First-principles data

- FeSeS (#31): PET-OMAD-S (machine-learned potential) average linear thermal expansion coefficient at room temperature 8.548 ppm/°C, average Grüneisen parameter at room temperature 1.492, constant-pressure heat capacity (Cp) at room temperature 65.61 J/(mol K), S(298.15 K) 65.37 J/(mol K)
- Li2O (dilithium oxide) (#225): PET-OMAD-S (machine-learned potential) average linear thermal expansion coefficient at room temperature 20.75 ppm/°C, average Grüneisen parameter at room temperature 1.363, constant-pressure heat capacity (Cp) at room temperature 53.79 J/(mol K), S(298.15 K) 36.60 J/(mol K); vs lab value: linear thermal expansion coefficient = 33.6 10⁻⁶/K (300 to 1280 K, mean linear coefficient), heat capacity = 54.1 J/(mol K) (298 K), standard entropy = 9.1 cal/(mol K) (298 K)
- ScMg3B8 (#191): PET-OMAD-S (machine-learned potential) average linear thermal expansion coefficient at room temperature 6.157 ppm/°C, average Grüneisen parameter at room temperature 1.057, constant-pressure heat capacity (Cp) at room temperature 194.2 J/(mol K), S(298.15 K) 136.8 J/(mol K)
- A15 Ta3Sb: PET-OMAD-S (machine-learned potential) average linear thermal expansion coefficient at room temperature 7.798 ppm/°C, average Grüneisen parameter at room temperature 1.983, constant-pressure heat capacity (Cp) at room temperature 97.28 J/(mol K), S(298.15 K) 148.60 J/(mol K)